{"compound": "rock-salt TiN", "space_group": "Fm3̄m", "method": "PBEsol with the coupling to phonons", "Sommerfeld coefficient [mJ/(mol K²)]": 3.14, "measured": "Sommerfeld coefficient = 3.3 mJ/(mol K²) (B1, low-temperature specific heat)"}
{"compound": "kotulskite (PdTe)", "space_group": "P6₃/mmc", "method": "PBEsol with the coupling to phonons", "Sommerfeld coefficient [mJ/(mol K²)]": 5.78, "measured": "Sommerfeld coefficient = 6.3 mJ/(mol K²) (below 10 K, from the heat capacity, on a polycrystal)"}